Experimental results

In the laboratory, CsFe2As2 (tetragonal ThCr2Si2 type, I4/mmm, 10 atoms per cell, single crystal, 300 K, four-circle X-ray diffraction) shows a conventional cell volume of 230 Å³.
In the laboratory, FeV2O4 (spinel, Fd-3m, 56 atoms per cell, X-ray diffraction) shows a conventional cell volume of 606 Å³.
In the laboratory, Cs4PbBr6 (trigonal, R-3c, hexagonal axes, Z = 6, hexagonal setting, powder X-ray diffraction) shows a conventional cell volume of 2830 Å³.
According to lab measurements, C2H6OSe (P-1, 20 atoms per cell, 173 K, diffraction) has a conventional cell volume of 201 Å³.
According to lab measurements, BiLiYb (LiSnY type, P63mc, Z = 8, powder) has a conventional cell volume of 609 Å³.
According to lab measurements, NaGdGeO4 (Pnma, 28 atoms per cell, polycrystal, 295 K, powder X-ray diffraction) has a conventional cell volume of 400 Å³.
According to lab measurements, MnH10SO9 (P-1, Z = 2, diffraction) has a conventional cell volume of 380 Å³.
According to lab measurements, CdIn2O4 (alloy, Fd-3m, 56 atoms per cell, combined neutron and X-ray Rietveld refinement) has a conventional cell volume of 770 Å³.
In the laboratory, TbIr4B4 (NdCo4B4 type, P42/n, Z = 2, X-ray diffraction) shows a conventional cell volume of 227 Å³.
According to lab measurements, CuFeO2 (F5_1 type, R-3m, hexagonal axes, Z = 3) has a conventional cell volume of 137 Å³.
In the laboratory, Cs2CdGe3S8 (P212121, 56 atoms per cell, 293 K, diffraction) shows a conventional cell volume of 1590 Å³.
In the laboratory, Zn (hcp, P63/mmc, 2 atoms per cell) shows a conventional cell volume of 30 Å³.
In the laboratory, TeO2 (tetragonal, distorted rutile, P41212, 12 atoms per cell) shows a conventional cell volume of 176 Å³.
According to lab measurements, YbNi4In (MgCu4Sn type, F-43m, 24 atoms per cell) has a conventional cell volume of 339 Å³.
In the laboratory, C7H5BrNO (P-1, 30 atoms per cell, 297 K, diffraction) shows a conventional cell volume of 348 Å³.
In the laboratory, Na4NpH7O9 (P-1, 42 atoms per cell, 293 K, diffraction) shows a conventional cell volume of 471 Å³.
According to lab measurements, C7H7KO6S (P-1, 44 atoms per cell, 293 K, diffraction) has a conventional cell volume of 486 Å³.
According to lab measurements, C3H5O3N2 (C2/c, Z = 8, 100 K, diffraction) has a conventional cell volume of 1000 Å³.
According to lab measurements, LiErO2 (P21/c, 16 atoms per cell, diffraction) has a conventional cell volume of 202 Å³.
According to lab measurements, C11H9N2O (P-1, 46 atoms per cell, 100 K, diffraction) has a conventional cell volume of 444 Å³.
In the laboratory, HoMg (CsCl type, Pm-3m, 2 atoms per cell, 298 K) shows a conventional cell volume of 54 Å³.
In the laboratory, Sm2Fe15Ga2 (alloy, R-3m, hexagonal axes, Z = 3, powder XRD) shows a conventional cell volume of 807 Å³.
In the laboratory, Te (A8 (Se type), hexagonal, P3121, 3 atoms per cell, 298 K) shows a conventional cell volume of 102 Å³.
According to lab measurements, MnO2 (P42/mnm, 6 atoms per cell, diffraction) has a conventional cell volume of 56 Å³.
In the laboratory, SrGa2B2O7 (Cmcm, 48 atoms per cell, diffraction) shows a conventional cell volume of 560 Å³.
In the laboratory, InAs (zincblende, F-43m, 8 atoms per cell) shows a conventional cell volume of 222 Å³.
According to lab measurements, Rb2SnCl6 (K2PtCl6 type (J11), Fm-3m, Z = 4) has a conventional cell volume of 1040 Å³.
In the laboratory, C7H11CuI2N2 (C2/m, Z = 4, 296 K, diffraction) shows a conventional cell volume of 1160 Å³.
According to lab measurements, Nd2Te4MoO14 (P-1, 42 atoms per cell, 293 K, diffraction) has a conventional cell volume of 665 Å³.
In the laboratory, V3H18C5Se6N2O21 (P1, 55 atoms per cell, 100 K, diffraction) shows a conventional cell volume of 592 Å³.
According to lab measurements, HoAgSn (P63mc, 6 atoms per cell, Guinier X-ray powder diffraction) has a conventional cell volume of 138 Å³.
According to lab measurements, MoS2 (R3m, hexagonal axes, Z = 3, diffraction) has a conventional cell volume of 159 Å³.